O substituting for N (site 2 of 6) in Zr4TiNbN6 [P3m1] (1 in 24) was studied in MACE-MPA-0 (machine-learned potential), where its substitution energy equals -1.59 eV. Within DFT-r2SCAN, Y2MgZn3Ga4 [P-4m2] is found to have a reflectance at a wavelength of 450 nm of 55 %, a reflectance at a wavelength of 550 nm of 59 %, a reflectance at a wavelength of 633 nm of 61 % and a reflectance at a wavelength of 650 nm of 61 %. Within r2SCAN + SOC, hole carriers in Be3ZnSe4 [P-43m] is found to have a Seebeck coefficient α for a doping density of 1e+18/cm³ at 600 K of 613 μV/K, a Seebeck coefficient α for a doping density of 1e+19/cm³ at 600 K of 416 μV/K, a Seebeck coefficient α for a doping density of 1e+20/cm³ at 600 K of 228 μV/K and a Seebeck coefficient α for a doping density of 1e+21/cm³ at 600 K of 92 μV/K. TaAsO4 [P-1] was studied in r2SCAN shifted to the HSE06 gap, where its lowest photon energy with direct absorption coefficient α_dir ≥ 1 μm⁻¹ equals 4.16 eV, its calculated onset energy in excess of the band gap Eg equals 0.22 eV, its lowest photon energy with direct absorption coefficient α_dir ≥ 10 μm⁻¹ equals 4.47 eV, its linear absorption coefficient (direct transitions, 589 nm) equals 0.00 per μm and its η_max of an ideal 0.5 μm thick solar cell (direct transitions only) equals 0.0 %. Within r2SCAN+rVV10, amorphous (Al2O3)0.496(P2O5)0.212(SiO2)0.23(La2O3)0.062 (remark: a learned potential made the glass) is found to have an average Born effective charge of Al of 2.81 e, an average Born effective charge of La of 3.92 e, an average Born effective charge of O of -1.73 e, an average Born effective charge of P of 3.57 e and an average Born effective charge of Si of 3.17 e. Within DFT-r2SCAN, Mg2La [P63/mmc] is found to have a Tc with μ* = 0.10 of 4.3 K and a Tc with μ* = 0.16 of 2.6 K. C4H2N4S4 [C2/c] (at 1.5 GPa) was studied in r2SCAN+D3(BJ)-ATM, where its atomic volume equals 13.2 Å³/atom. Measurements on C4H2N4S4 (C2/c) at ambient pressure find a volume of 15.05 Å³/atom (291 K, diffraction). LiLu(CN2)2 [Pbcn] was studied in DFT-r2SCAN, where its N 2p electron count per atom (filled states) equals 4.0 and its occupied N 2p band center relative to the valence band maximum equals -3.44 eV. SiAs4Se8 [F-43m] was studied in r2SCAN+rVV10, where its net magnetic moment μ equals 0.00 μ_B/atom. Cu2CdSiTeSe3 [Cm] was studied in r2SCAN + SOC (remark: The undoped crystal's own electrons and holes change the coefficient by 10 μV/K or more up to 10¹⁸ per cm³ at 600 K and up to 10¹⁹ at 900 K, and the second set's often at heavier doping and lower temperature too. Those values, of which some even have their sign reversed, hang on the gap, and on giving electrons and holes the same relaxation time. r2SCAN usually makes a gap too narrow. HSE06 gives these bands a gap of 1.28 eV), where its Seebeck coefficient α (undoped, direction of maximum σ, T = 600 K) equals -310 μV/K, its Seebeck coefficient α (undoped, direction of maximum σ, T = 900 K) equals -217 μV/K, its 600 K undoped thermopower along the axis of second-highest σ equals -403 μV/K, its 900 K undoped thermopower along the axis of second-highest σ equals -281 μV/K, its 600 K undoped thermopower along the axis of third-highest σ equals -454 μV/K and its 900 K undoped thermopower along the axis of third-highest σ equals -297 μV/K. Cs2GeSe4 [C2/m] (at 300 K) was studied in r2SCAN+rVV10, where its cubic anharmonic force as a percentage of the harmonic force at classical thermal displacements equals 23, its percentage contribution of four-phonon processes to the scattering of heat-carrying phonons equals 11 and its percentage of lattice thermal conductivity from wave-like tunnelling equals 18. Within DFT-r2SCAN, Bi2YO4Cl [P4/mmm] is found to have a bulk modulus divided by modulus of rigidity of 1.90, a longitudinal elastic wave velocity (vl) of 4.19 km s⁻¹, a shear wave velocity of 2.33 km s⁻¹, a mean acoustic wave velocity of 2.59 km s⁻¹, a Debye temperature θD of 302 K and a κph,min of 0.75 W/mK. Fe2CoGe [F-43m] was studied in DFT-r2SCAN, where its Ge 4p electron count per atom (filled states) equals 3.3 and its centre of gravity of the occupied Ge 4p states with respect to the Fermi energy equals -4.76 eV. AgAsOF4 [P21/c] was studied in DFT-r2SCAN, where its mass per unit volume equals 5.00 g/cm^3. Interstitial H next to interstitial H in 2H-WSe2 [P63/mmc] was studied in DFT-HSE06, where its ε(2+/0) − Ev equals 0.07 eV and its Ec − ε(2+/0) equals 1.38 eV. UCeCs2Se6 [Fm-3m] was studied in r2SCAN+rVV10, where its atomic volume equals 33.0 Å³/atom. A (0 1 0)-oriented surface of CeSrI4 [C2/c] (terminated by 2 I over Sr) was studied in DFT-r2SCAN, where its outward displacement of the outermost I atoms relative to the slab centre equals -0.03 Å. Zn3V4P6O24 [P-1] was studied in r2SCAN+U, where its shear modulus G equals 64.2 GPa, its elastic modulus equals 167 GPa, its Poisson ratio equals 0.30, its mass per unit volume equals 3.95 g/cm^3, its bulk modulus B equals 136 GPa and its AU equals 0.43. Within SG4, ordered ZnSe0.5Te0.5 [Cm] is found to have an effective mass of electrons of 0.08 m_e. Within DFT-r2SCAN, ThBiTe [P4/nmm] is found to have a mass per unit volume of 9.97 g/cm^3, an energy relative to competing phases of -28 meV/atom, a cohesive energy Ec of 4.57 eV/atom and a D(EF) of 0.42 per eV per atom. Within DFT-r2SCAN, Zr7O11N2 [P1] is found to have a Fröhlich coupling constant α for holes of 5.60 and an averaged LO-phonon energy ELO of 74 meV. Within r2SCAN+rVV10, the potassium (110)/iridium monosilicide (011) interface is found to have a work of separation of 1.29 J m⁻², an effective work of adhesion min(W_sep, 2γ_metal) of 0.26 J m⁻², a Young contact angle θY of 0 degrees and an interlayer distance at the interface of 2.05 Å. Within DFT-r2SCAN, ZnRh4Ca2As3 [P-4m2] is found to have a shear modulus G of 38.4 GPa, an elastic modulus of 105 GPa, a Poisson ratio of 0.37, a mass per unit volume of 7.39 g/cm^3, a bulk modulus B of 130 GPa and an AU of 0.17. RuCuO4 [I41/a] was studied in r2SCAN+U+rVV10, where its optical absorption per unit volume of a small spherical particle in water between 400 and 700 nm equals 15 μm²/μm³ and its optical absorption per unit volume of a small spherical particle in water between 700 and 1350 nm equals 6.2 μm²/μm³.